Computed values

Compound & Symmetry & Case & Method & Remark & Result \\
\hline
TaGaP & P4/nmm & - & HSE03 & - & electronic density of states near the Fermi level (within about 0.2 eV) 0.321 states/eV per atom \\
HfTeSe2S2 & P-1 & - & r2SCAN+D3(BJ) & - & crystal density 5.800 g/cc; mean nearest-neighbor separation 2.615 Å; lattice parameter a 7.121 Å; unit cell dimension b 7.179 Å; lattice parameter c 7.520 Å; mean nearest-neighbour (NN) distance of selenium for a coordination number of 3 2.726 Å \\
Ni4PdPt & C2/m & - & r2SCAN & metallic, and in good metals electrons carry most of the heat & bulk-to-shear modulus ratio 2.54; longitudinal sound velocity 5.12 km/s; transverse speed of sound 2.60 km/s; Debye sound velocity vD 2.91 km/s; Debye characteristic temperature 376 K; glass limit of κ_lat 1.1 W/(m·K) \\
Li2LaAlO4 & I-42m & - & PBEsol ΔSCF, scaled to measurement & - & estimated energy of the first Ce³⁺ 4f–5d absorption band 3.33 eV \\
AgBS2 & P21 & - & r2SCAN & - & nearest-neighbour bond length d(B–S) 1.78 Å; nearest-neighbour bond length d(Ag–S) 2.50 Å \\
cesium titanium trichloride & C2/m & - & r2SCAN+U+rVV10 & - & average volume per atom 27.8 Å^3/atom \\
Ba3Si6O12N2 & P-3 & valence-band holes & HSE06 + spin-orbit coupling & - & maximum power factor per unit relaxation time (PF/τ) at 300 K 11 ×10¹⁰ W/(m K² s); maximum power factor per unit relaxation time (PF/τ) at 600 K 15 ×10¹⁰ W/(m K² s); maximum power factor per unit relaxation time (PF/τ) at 900 K 14 ×10¹⁰ W/(m K² s) \\
HfCuGaGe & P4/nmm & - & r2SCAN & - & L* value 73; a* coordinate in CIELAB color space 8; b* coordinate in CIELAB colour space 1; chroma (C*ab) 8 \\
TiNbIr2 (0 0 1) surface & P4/mmm & half a plane of Ti termination above Ir & r2SCAN & - & work function φ 2.80 eV \\
Na2CdGeS4 (1 1 0) surface & Pmn21 & - & r2SCAN & - & γ_surf 0.25 J/m2 \\
Li2V3O5 & P41 & - & r2SCAN+U & - & calculated bandgap energy 0.48 eV \\
Ba5LaIn6 & Immm & - & r2SCAN & - & Vzz at the La nucleus 9.04 ×10²¹ V/m²; La-site field-gradient asymmetry parameter 0.80; absolute value of the nuclear quadrupole coupling constant of lanthanum 45.0 MHz; highest nuclear quadrupole resonance frequency of lanthanum 8.99 MHz \\
NiGa2GeO6 & C2/c & - & r2SCAN+U & - & average vibrational frequency of the nickel atoms 239 cm^-1; average vibrational frequency of the gallium atoms 254 cm^-1; average vibrational frequency of the germanium atoms 278 cm^-1; average vibrational frequency of the oxygen atoms 499 cm^-1 \\
Cu(PF6)F & Imma & - & r2SCAN & - & single-crystal elastic constant C11 95.5 GPa; single-crystal elastic constant C12 17.3 GPa; single-crystal elastic constant C13 9.4 GPa; single-crystal elastic constant C22 66.3 GPa; single-crystal elastic constant C23 17.7 GPa; single-crystal elastic constant C33 12.0 GPa \\
CsSmZnTe3 (0 1 0) surface & Cmcm & Cs termination above 2 Te, from the bulk band edges & r2SCAN+rVV10 & 4f levels left out & surface IP 2.95 eV \\
CoCl2·2H2O & C2/m & - & r2SCAN+U+rVV10 & - & dE_g/dP -8.0 meV/GPa; calculated change in band gap per unit volumetric strain 0.19 eV; calculated direct-gap volume deformation potential aV 0.00 eV; d ln μ/d ln V of the magnetic moment μ 0.01; bulk modulus (K) 24.1 GPa \\